PBEsol predicts that Ti3HfN4 (Pm-3m, No. 221) has a longitudinal speed of sound in a polycrystal of 8.315 km/s, a transverse speed of sound in a polycrystal of 4.902 km/s and an elastic Debye temperature of 752.9 K.

r2SCAN, for the best-conducting or the mean polarisation gives half-Heusler AuLiSb an energy of the lowest plasmon for the best-conducting or the mean polarisation of 2.48 eV.

HSE06 predicts that HgIBr (Pmmn, No. 59) has a calculated least direct gap of 1.95 eV. As measured, HgIBr (alloy, Cmc21) has a band gap of 2.7 eV (approximate absorption edge from UV-vis diffuse reflectance).

r²SCAN predicts that InNi2La2 (Pbam, No. 55) has a density of 7.41 g/cm³, an energy above competing phases of -8 meV/atom, a cohesive energy of 4.36 eV/atom and a states at Fermi level of 0.61 per eV per atom.

r²SCAN gives Th2HgPbN2 (P4mm, No. 99) a density of 10.62 g/cm³, an energy above competing phases of 0 meV/atom, a cohesive energy of 5.45 eV/atom and a states at Fermi level of 0.30 per eV per atom.

r²SCAN predicts that CdNa2Ge (P6_3/mmc, No. 194) has a volume of 25.5 Å³/atom.

PBE+U gives CrBe4O5 (P4_2/mmc, No. 131) a largest atomic moment of 2.83 μB, a magnetisation of 0.00 T and a lead of parallel spins over the best other order of -457 meV per magnetic atom.

r²SCAN predicts that Cu2LiGe (Fm-3m, No. 225) has a density of 6.91 g/cm³, a cohesive energy of 3.48 eV/atom and a states at Fermi level of 0.226 per eV per atom.

PBEsol predicts that Pt (Fm-3m, No. 225) has a volume of 15.0 Å³/atom. Experimentally, it has a volume of 15.08 Å³/atom (diffraction).

r2SCAN+rVV10 gives SnS (Cmc2_1, No. 36) a magnetic moment of 0.00 μB/atom.

r²SCAN gives Be3ZnTe4 (P-4m2, No. 115) a calculated band gap of 2.31 eV.

r²SCAN predicts that cubic Rb2GeF6 (remark: doubtful) has a density of 3.877 g/cm³ and a lattice constant a of 8.493 Å.

r2SCAN+rVV10 with independent particles and HSE06's gap, where absorption reaches 1 per μm gives I3Cl (Pmmn, No. 59) (remark: by direct transitions alone, 0.38 eV above the indirect gap) a photon energy at which absorption reaches 1 per μm of 2.38 eV.

G₀W₀@HSE06 gives CrCdF4 (P2_1/c, No. 14) (start: HSE06) a band gap by G0W0 from HSE06 of 3.97 eV, a least direct gap within one spin by G0W0 from HSE06 of 3.97 eV, a splitting of the conduction edge between the spins by G0W0 from HSE06 of 0.09 eV and a splitting of the valence edge between the spins by G0W0 from HSE06 of 4.63 eV.

r2SCAN linear response, mean field predicts that PdNi2O3 (P-3m1, No. 164) has a mean-field Néel temperature by linear response of 789 K.

r²SCAN gives RuWGe2 (Fm-3m, No. 225) an elastic Debye temperature of 229.0 K.

r²SCAN gives Si6B2As4O21 (P3, No. 143) a calculated band gap of 5.23 eV.

r2SCAN+U gives V3MgO4 (R3m, No. 160) a calculated least direct gap of 2.34 eV.

r²SCAN gives NaCl-type SnSe a volume of 27.2 Å³/atom. As measured, it has a volume of 27.27 Å³/atom (diffraction).

PET-OMAD-S (machine-learned potential) gives cubic perovskite HgCsF3 (Pm-3m, No. 221) (at 10 GPa) a volume of 16.8 Å³/atom. As measured, HgCsF3 (Pm-3m) at ambient pressure has a volume of 19.09 Å³/atom (diffraction).

LDA gives fluorite CdF2 (Fm-3m) (at 5 GPa) a calculated smallest direct gap of 3.481 eV. As measured, CdF2 (Fm-3m) at ambient pressure has a smallest direct gap of 8.4 eV.

PBEsol gives a NiPtK4H4(110) slab (P4/mmm, No. 123) (11.4 Å film) a surface ionization energy of 2.36 eV.

r²SCAN predicts that NbSiSb (P4/nmm, No. 129) has a plasma energy in r2SCAN of 2.39 eV, a resistivity at 300 K of a square wire 8 nm wide in r2SCAN of 68.8 μΩ cm, a phonon-limited resistivity at 77 K by Ziman's formula in r2SCAN of 2.13 μΩ cm, a rise of the phonon-limited resistivity with temperature at 300 K in r2SCAN of 0.39 % per K, a Drude lifetime of the electrons at 300 K in r2SCAN of 45.7 fs and a ratio of the highest to the lowest resistivity by direction in r2SCAN of 1.34.

VASP (PBE, half hole) gives the HO–Si–Si–F surface dimer a O 1s shift of -0.19 eV, a Si 2p shift of the left atom of 0.83 eV and a Si 2p shift of the right atom of 1.01 eV.

PBEsol gives Ba2GaSiC6 (P-6m2) (wavelength: 800, thickness: 10) a least plasma energy over polarisations of 1.82 eV, a reflectance at 800 nm of 50 %, a plasmonic quality −ε1/ε2 at 800 nm of 0.22, a lightness L* of 69, a redness a* of 0.00 and a yellowness b* of -4.

r²SCAN gives RuNbAs (F-43m, No. 216) a density of 8.54 g/cm³, an energy above competing phases of -74 meV/atom and a cohesive energy of 5.80 eV/atom.

r²SCAN gives Ga3Te2Se (C2/m, No. 12) a volume of 30.7 Å³/atom.

Tersoff (force field) gives zinc-blende GaAs (F-43m) (+2.4% biaxial strain in the (001) plane) a volume of 23.2 Å³/atom. When unstrained GaAs (F-43m) is measured, the volume is 22.59 Å³/atom (diffraction).

PBEsol gives antiperovskite Sc3InN (Pm-3m) a lowest optical phonon at the zone centre (negative if imaginary) of 153.4 cm⁻¹, an electron-phonon coupling constant λ of 0.155 and an electrons' mean free path at 300 K of 10.91 nm.

rev-vdW-DF2 predicts that Li(H2S)(SH) (C2/m) has a density of 1.24 g/cm³ and an energy above competing phases of 29 meV/atom.

HSE06 gives Gd2OSe2 (Pnma) a calculated band gap of 2.45 eV.

PBEsol predicts that TiSiO4 (I-4m2, No. 119) has a volume of 10.1 Å³/atom.